First-principles data

r2SCAN+D3 run on dinickel phosphide (Ni₂P) (space group P-62m) finished: magnetic moment per atom = 0.00 μB per atom
r2SCAN+U run on triclinic cobalt metavanadate finished: magnetic moment per atom = 0.33 μB per atom; vs experiment: saturation moment per atom = 0.3556 μB (single crystal, in a saturating field, magnetisation)
HSE06 hybrid DFT run on In₃GaN₄ (space group Cm) finished: magnetic moment per atom = 0.00 μB per atom
N12 run on Y₂Ir₂Co (space group Immm), P = 10 GPa finished: magnetic moment per atom = 0.15 μB per atom
r2SCAN+U run on tetragonal spinel CoV₂O₄ finished: magnetic moment per atom = 0.14 μB per atom; vs experiment: CoV2O4 (spinel, Fd-3m): saturation moment per atom = 0.19 μB
OFR2 run on MoMn₃Pd₁₂ (space group P4/mmm) finished: magnetic moment per atom = 0.87 μB per atom
r2SCAN meta-GGA run on MnP4 (space group C2/c) finished: magnetic moment per atom = 0.20 μB per atom
r2SCAN meta-GGA run on Mg2Sc3MnS8 (space group R-3m), at 3 GPa finished: magnetic moment per atom = 0.29 μB per atom
r2SCAN meta-GGA run on Be₃B₂C (space group Pnma) finished: magnetic moment per atom = 0.00 μB per atom
r2SCAN+rVV10 run on KGeSb (space group P6₃mc) finished: magnetic moment per atom = 0.00 μB per atom
r2SCAN+rVV10 run on In₂SiSe₅ (space group Cmc2₁) finished: magnetic moment per atom = 0.00 μB per atom
r2SCAN+U run on SrLaFe2O6 (space group P21/m) finished: magnetic moment per atom = 0.00 μB per atom